| Element | First electron affinity (eV) |
|---|---|
| dysprosium | 0.015 |
| ytterbium | unbound |
| lutetium | 0.24 |
| hafnium | 0.18 |
| tantalum | 0.33 |
| tungsten | 0.82 |
| rhenium | 0.060 |
| osmium | 1.08 |
| iridium | 1.56 |
| platinum | 2.13 |